DFT (r2SCAN) run on HfZrS (C2/m) finished: volume per atom = 20 Å^3/atom
DFT (LDA) run on CsCl-type RuGa finished: volume per atom = 13 Å^3/atom [experimental value: volume 13.64 Å³/atom (diffraction)]
r2SCAN+rVV10 run on monoclinic CH8BLiN2O (C2/c) finished: volume per atom = 9 Å^3/atom
DFT (r2SCAN) run on orthorhombic Zn2WMo2O8 (Cmc2_1) finished: volume per atom = 11 Å^3/atom
GAM run on triclinic Zn6Se2TeS3 (P1) finished: volume per atom = 24 Å^3/atom
DFT (r2SCAN) run on Li2Sn(OH)6 (P-31m) finished: volume per atom = 8 Å^3/atom
r2SCAN+D3(BJ) run on triclinic C6H10Cl4N4Sn (P-1) finished: volume per atom = 13 Å^3/atom
r2SCAN+rVV10 run on triclinic Ca4CoHf5Ti5SbO28 (P1) finished: volume per atom = 11 Å^3/atom